* triclinic C10H10N4O2S2 [P-1, #2]: r²SCAN+rVV10 electron density of states mass 5.4 m_e, effective density of conduction states at 300 K 3.1e+20 per cm³, distance to the next conduction band 0.03 eV, hole mass 5.6 m_e, hole density of states mass 5.7 m_e, effective density of valence states at 300 K 3.4e+20 per cm³
* CsNaGeF6 [Pbcm]: r²SCAN shifted to the HSE06 gap onset of direct absorption at 1 per μm 9.04 eV, theoretical onset above band gap 0.56 eV, onset of direct absorption at 10 per μm 9.52 eV, direct absorption at 589 nm 0.00 per μm, efficiency of an ideal solar cell 0.5 μm thick by direct absorption 0.0 %
* LaNiRhGaSb [P4/nmm]: DFT-r2SCAN states at the Fermi level 0.54 per eV per atom
* triclinic Cu2Mn(PO4)2 [P1, #1]: r²SCAN+U electrons per atom (filled shells, Cu 3d) 9.2, band centre from the valence band top (filled shells, Cu 3d) -4.15 eV, electrons per atom (filled shells, Mn 3d) 5.1, band centre from the valence band top (filled shells, Mn 3d) -2.18 eV, electrons per atom (filled shells, P 3p) 1.0, band centre from the valence band top (filled shells, P 3p) -6.32 eV
* triclinic C16H22N10O10 [P-1, #2]: DFT-HSE06 theoretical band gap 3.87 eV
* cubic SrSe(100)/cubic GaAs(110): r²SCAN+rVV10 with HSE06 band edges valence offset (film less substrate) -0.549 eV, conduction offset (film less substrate) 1.09 eV
* tetragonal Ag2ZnSiTe4 [I-4, #82]: DFT-r2SCAN net magnetic moment 0.00 μB/atom
* tetragonal HfTiN2 [I41/amd, #141]: DFT-r2SCAN states at the Fermi level 0.38 per eV per atom
* HgH4TeO6 [Pna21]: r²SCAN+rVV10 nearest neighbours (H–O) 0.99 Å, nearest neighbours (Te–O) 1.91 Å, nearest neighbours (Hg–O) 2.03 Å
* orthorhombic NiRuIr4 [Pmmm, #47]: DFT-r2SCAN largest spin moment within a sphere 0.28 μB
* trigonal NaLi2CoH6 [P-3m1, #164]: r²SCAN + SOC valence spin splitting 0.00 meV, valence spin splitting coefficient α 0.00 eV Å, conduction spin splitting 0.00 meV, conduction spin splitting coefficient α 0.00 eV Å
* tetragonal Sc5Mg2Ag2Zn [P4/mbm, #127]: DFT-r2SCAN permittivity at 633 nm (ε1) -4.9, permittivity at 633 nm (ε2) 16
* HgSn2ZnTe4 [C2/m]: r²SCAN+rVV10 (remark: doubtful: it includes the strain energy of another functional's geometry) formation energy -0.21 eV/atom
* monoclinic Ge3Te4 (010) [C2/m, #12], 9.9 Å film: DFT-r2SCAN (remark: doubtful: the cells may differ in a second way, such as a distortion that only some of them made, so their differences needn't come from the stated change) surface energy 0.17 J/m2
* rhombohedral SrCaTe2 [R-3m, #166], at 600 K: r²SCAN+rVV10 lattice thermal conductivity (a) 3.0 W/(m K), lattice thermal conductivity (b) 3.0 W/(m K), lattice thermal conductivity (c) 3.3 W/(m K)
* monoclinic GeP: r²SCAN+rVV10 with HSE06 band edges p type limit above valence band -0.33 eV, n type limit below conduction band 0.21 eV
* non-crystalline In0.4O0.6, Cl in an interstitial position (Cl_i), mean over sites: DFT-r2SCAN (remark: the same calculation in HSE06 failed its lab check; a learned potential made the glass) transition level above valence band (+1/0) 0.90 eV, transition level above valence band (0/-1) 0.42 eV, transition level above valence band (+1/-1) 0.66 eV
* triclinic C18H12CuN6S4 [P-1, #2]: r²SCAN+rVV10 field gradient Vzz (Cu) 3.47 ×10²¹ V/m², field gradient's asymmetry (Cu) 0.20, quadrupole coupling size (Cu) 18.5 MHz, highest NQR line (Cu) 9.30 MHz
* monoclinic La3Ge3Cl2 [C2/m, #12], positive charge carriers (holes): HSE06 + SOC Seebeck coefficient at 900 K (doping 1e+18 per cm³) -26 μV/K, Seebeck coefficient at 900 K (doping 1e+19 per cm³) -26 μV/K, Seebeck coefficient at 900 K (doping 1e+20 per cm³) -27 μV/K, Seebeck coefficient at 900 K (doping 1e+21 per cm³) -37 μV/K
* orthorhombic C4H4Mo2N2O6 [Pbca, #61]: r²SCAN+rVV10 density 3.11 g/cm³
* orthorhombic FeCo14Zn [Amm2, #38]: r²SCAN + SOC magnetic hardness parameter 0.19, spin magnetisation 1.84 T
* hexagonal SrRuO3 [P63/mmc, #194]: rMS-RPBEl net magnetic moment 0.21 μB/atom; vs measured: SrRuO3 (orthorhombic distorted perovskite (GdFeO3 type), Pnma): saturation moment per atom 0.28 μB (high-field magnetization)
* cubic Sc4CoGa12 [Im-3m, #229]: DFT-r2SCAN unscreened plasma energy of free electrons 3.79 eV, lowest plasmon 14.74 eV, plasmonic quality −ε1/ε2 at 633 nm 0.02, sunlight absorbed by an opaque piece 36 %, daylight through a 10 nm film 18 %, mean interband ε2 from 800 to 2500 nm 56
* rhombohedral CsInBr2 [R-3m, #166], +2.25% biaxial strain in the (0001) plane, other dimensions held: DFT-r2SCAN energy relative to the unstrained cell 4.190 meV/atom, mean in-plane stress, positive in tension 0.670 GPa
* tetragonal ScTiAg4 [P4/mmm, #123]: DFT-r2SCAN formation energy -0.12 eV/atom
* orthorhombic Na2Pd3O4 [Immm, #71]: DFT-r2SCAN (remark: without LO-TO splitting) highest zone-center phonon frequency 575 cm-1
* CaWO4 [I41/a], at 300 K: DFT-r2SCAN lattice thermal conductivity 2.9 W/(m K), isotopically pure lattice thermal conductivity 2.9 W/(m K), lattice thermal conductivity in 100 nm grains 2.4 W/(m K), lattice thermal diffusivity 1.2 mm²/s, isochoric heat capacity 2.40 MJ/(m³ K), heat capacity weighted anharmonic linewidth percent of frequency 2.7; vs measured: thermal conductivity 4.6 W/(m K) (single crystal)
* rhombohedral ZnGa2O4 [R-3, #148]: DFT-r2SCAN lattice thermal conductivity in its best direction at 300 K by the Boltzmann equation in r2SCAN 11.77 W/(m K)
* orthorhombic La3Ag3Ga8 [Immm, #71]: DFT-r2SCAN permittivity at 633 nm (ε1) 0.90, permittivity at 633 nm (ε2) 28
* trigonal GaIr2O6 [P321, #150]: PBEsol+DMFT at 600 K magnetic ions' share of the states at the poorer edge of the gap by DMFT, taken as 0 if there is no gap or a wide band sets it 0.00 %
* orthorhombic Ta4Zn3 [Pnma, #62], no spin: DFT-r2SCAN volume 15.9 Å³/atom
* orthorhombic TiCrMn [Imma, #74]: DFT-r2SCAN mean Bader charge (Ti) 1.28 e, mean Bader charge (Cr) -0.46 e, mean Bader charge (Mn) -0.81 e